Calculated properties

[r2SCAN] FeNi5Cu2 (I4/mmm): volume = 11 Å³ per atom
[r2SCAN+D3] tetragonal ADA (NH₆AsO₄): volume = 9 Å³ per atom [measured: volume 9.53 Å³/atom (diffraction)]